## tetragonal TlInSe2 in I4/mcm
r2SCAN+rVV10 results
V/N: 27.9 Å^3/atom
experiment: volume 27.77 Å³/atom (diffraction)

## Cs2NiSF6 in I4/mmm
r2SCAN+U results
V/N: 17.6 Å^3/atom

## LiZnPS4 in I-4
r²SCAN results
V/N: 21.4 Å^3/atom
experiment: volume 20.96 Å³/atom (diffraction)

## MnAl4Cr3O12 in P-1
r2SCAN+U results
V/N: 9.2 Å^3/atom

## 3R β-In2Se3
r2SCAN+rVV10 results
V/N: 27.5 Å^3/atom
experiment: volume 27.85 Å³/atom (diffraction)

## Na2VS2F in C2/m
GGA-PBEsol results
V/N: 15.6 Å^3/atom

## In3AsS3 in Cm
r²SCAN results
V/N: 26.8 Å^3/atom

## TlOsO3 in R-3
r2SCAN+rVV10 results
V/N: 16.3 Å^3/atom

## MoRu3BeSi2 in Pnma
r²SCAN results
V/N: 12.5 Å^3/atom

## ScTa2C3 in C2/m
r²SCAN results
V/N: 11.4 Å^3/atom

## Sr2Pd4ZnPb3 in P-4m2
OFR2 results
V/N: 23.3 Å^3/atom

## Nb3CoAl3Ge2 in P-62m
HSE results
V/N: 15.0 Å^3/atom